First-principles data

DFT-r2SCAN predicts that BaO4W (I4_1/amd, tetragonal) has an E_f of -2.84 eV/atom. In the lab, BaO4W (I41/a) shows a formation enthalpy of -407.7 kcal/mol (298 K).
r2SCAN+U predicts that Cs2Cu3F12Fe (P1, triclinic) has an average volume per atom of 15.2 Å^3/atom.
r2SCAN with HSE06 band edges gives a germanium-for-gallium substitution (Ge_Ga) in AsGa (remark: further charges may be stable) a (+/0) CTL below the CBM of 0.01 eV. Experimentally, AsGa (F-43m) has a defect level below the conduction band of 6.1 meV (for Ge, donor).
DFT-r2SCAN predicts that Sn4Sr (Imma, orthorhombic) has a spectral width of the indefinite-permittivity range of 0.00 eV and an interband ε_2 averaged over 800–2500 nm of 66.
DFT-HSE06 predicts that As on N's site next to interstitial Ga in wurtzite GaN (P63mc) has an E_b ((As_N–Ga_i) (q = +3) from As_N (q = 0) + Ga_i (q = +3), energy cost of separating the pair) of 0.72 eV and an E_b ((As_N–Ga_i) (q = +1) from As_N (q = 0) + Ga_i (q = +1), energy cost of separating the pair) of 0.72 eV.
DFT-r2SCAN predicts that Tl3Mn2CrSe6 (C2/m) has a V_zz at the Mn nucleus of 0.85 ×10²¹ V/m², a manganese electric field gradient (EFG) asymmetry parameter of 0.01, a magnitude of the Mn quadrupole coupling constant of 6.77 MHz, a highest nuclear quadrupole resonance frequency of manganese of 2.03 MHz, a V_zz at the Cr nucleus of 0.61 ×10²¹ V/m² and a chromium electric field gradient (EFG) asymmetry parameter of 0.06.
DFT-r2SCAN gives the 189Os Mössbauer spectrum of Na6O6Os (R-3, rhombohedral) an Os isomer shift relative to a ¹⁸⁹Ir source of -0.90 mm/s.
r2SCAN+U gives AgF6FeK (I-4, tetragonal) (remark: the magnetic order is undecided) a magnetic moment of 0.00 μB per atom.
DFT-r2SCAN predicts that Zr2Se (P-3m1) has a calculated band gap of 0.00 eV.
DFT-r2SCAN predicts that AlO4W (C2/m, monoclinic) has an average volume per atom of 9.9 Å^3/atom. Experimentally, it has a volume of 9.78 Å³/atom (diffraction).
DFT-r2SCAN predicts that La2Mg4IrPd (Amm2) (remark: metallic, and in good metals electrons carry most of the heat) has a Pugh ratio (K/G) of 2.35, a speed of longitudinal sound waves of 3.98 km s⁻¹, a transverse sound velocity of 2.07 km s⁻¹, a Debye sound velocity v_D of 2.32 km s⁻¹, a Debye characteristic temperature of 242 K and a glass limit of κ_lat of 0.55 W/m·K.
DFT-r2SCAN gives Cs3FS (Pm-3m, cubic) a direction-averaged hole mass m_h (harmonic mean) of 0.956 m_e and an optical transition energy (median) of 6.863 eV.
r2SCAN+U+rVV10 predicts that C2Fe2O7 (C2/c, monoclinic) has a calculated band gap of 2.92 eV.
r2SCAN+rVV10 gives La4RhIrTe2 (P2/m) a 44 component of the elastic stiffness tensor in Voigt notation of 32.0 GPa, a 55 component of the elastic stiffness tensor in Voigt notation of 31.4 GPa, a 66 component of the elastic stiffness tensor in Voigt notation of 30.1 GPa, a 15 component of the elastic stiffness tensor in Voigt notation of -10.6 GPa, a 25 component of the elastic stiffness tensor in Voigt notation of 9.7 GPa and a 35 component of the elastic stiffness tensor in Voigt notation of -0.1 GPa.
DFT-HSE06 predicts that Na2CrF4 (P21/c) (remark: the magnetic order is undecided) has a maximum local moment m_max of 3.11 μ_B, a μ_0M_s of 0.51 T and a FM stabilisation energy against the most favourable competing order of 0.0 meV per magnetic atom.
DFT-HSE06 predicts that CsK2CdF5 (Immm) has a calculated largest eigenvalue gap in the neighborhood of the Fermi level of 6.419 eV and a calculated occupied-unoccupied gap of 6.419 eV.